Sodium (Na)'s first ionization potential is 5.14 eV. Magnesium (Mg) has a first ionization potential of 7.65 eV. The first ionization potential of aluminum (Al) is 5.99 eV. Tables give the first ionization potential of silicon (Si) as 8.15 eV. For phosphorus (P), the first ionization potential is 10.49 eV. Sulfur (S) has a first ionization potential of 10.36 eV.